Computed values

compound, space group, case, functional, volume [Å³ per atom], lab value
orthorhombic B8 Ti1 Zr3, Pmmm, -, r²SCAN, 10, -
BaPdSn2, Pnma, -, r²SCAN, 27, -
gamma-MgH2, Pbcn, -1.6% uniaxial strain along [010], r²SCAN, 10, unstrained MgH2 (P42/mnm): volume 10.27 Å³/atom (diffraction)
BaSrCl4, P4/mmm, -, PBEsol+D3, 29, -
scheelite-type CaMoO₄, I4₁/a, -, r²SCAN, 13, volume 12.98 Å³/atom (diffraction)
orthorhombic Ba1 O2 Pd1, Cmcm, -, r²SCAN, 19, -
Na8CaIn6TiS16, P2/m, -, HSE06, 21, -
CsLa18O27, C2/m, -, r²SCAN, 20, -